Crystal & Space group & Case & Functional & Remark & Result & measured \\
\hline
Ti2O3S & #5 & - & r²SCAN & - & decomposition energy ΔE_d (compound minus competing phases) 28 meV/atom & - \\
Cs2SeCl6 & #225 & - & r²SCAN+rVV10 with independent particles and HSE06's gap, at long wavelengths & - & Δn(ω→0) in the IPA 0.000; static refractive index in the independent-particle approximation 2.06 & - \\
Janus SnSSe & #156 & - & LDA & - & volume per atom 23.1 Å3/atom & - \\
Cu5Fe3O6Cl2 & #217 & - & r²SCAN & - & volume per atom 12.9 Å3/atom & - \\
rock salt MgS & - & - & PW91 & - & volume per atom 17.9 Å3/atom & volume 17.61 Å³/atom (diffraction) \\
ThNiAs2 & #129 & - & r²SCAN & the magnetic order is undecided & maximum local moment m_max 0.24 Bohr magnetons; magnetic polarization J 0.04 T; magnitude of the spin polarisation of the Fermi-level density of states 72 %; magnetic energy difference ΔE = E_other − E_FM (lowest-energy other order) 0.0 meV per magnetic atom & - \\
MnB2O4 & C2221 & - & r²SCAN+U & - & volume per atom 8.8 Å3/atom & - \\
ordered Mg0.5Zn0.5O & #156 & ε_[0001] = +4.5%, uniaxial & rigid-ion Morse (force field) & - & volume per atom 12.0 Å3/atom & - \\